TASK gives cubic C4H12Br4FeAs [No. 216] a largest atomic spin magnetic moment of 3.993 μB.
HSE06 hybrid DFT predicts that monoclinic Cu2NiSiO4 [No. 10] (uniaxially strained by -1.6% along [001]) has a largest atomic spin magnetic moment of 1.709 μB, an E_strain of 2.218 meV per atom and an applied uniaxial stress (σ > 0 for tension) of -4.306 GPa.
HSE06 hybrid DFT predicts that cupric molybdate-III (remark: not the ground state) has a largest atomic spin magnetic moment of 0.769 μB.
HSE03 gives hexagonal CsCoCl3 (cesium trichlorocobaltate(II)) [No. 194] (ε_biax = +1.5% in the (0001) plane) a largest atomic spin magnetic moment of 2.666 μB. When CsCoCl3 (P63/mmc) is measured, the ordered moment is 3.11 μB (for Co, extrapolated to 0 K, by neutron diffraction, on a single crystal).
mBJ gives wolframite-type nickel(II) molybdate (at a pressure of 20 GPa) a largest atomic spin magnetic moment of 1.735 μB. Experimentally, NiMoO4 (C2/m) at ambient pressure has an ordered moment of 1.62 μB (for Ni, 1.5 K, neutron powder diffraction).
mTASK gives quadruple perovskite YMn3Al4O12 (remark: not the ground state) a largest atomic spin magnetic moment of 3.958 μB.
PBEsol+SOC predicts that triclinic InFeF6 [No. 2] has a largest atomic spin magnetic moment of 4.148 μB and a maximum absolute local orbital moment of 0.013 μB.
DFT-LDA gives a neutral Si interstitial in SnSi4 [Imma] (50-atom cell) a largest atomic spin magnetic moment of 0.000 μB.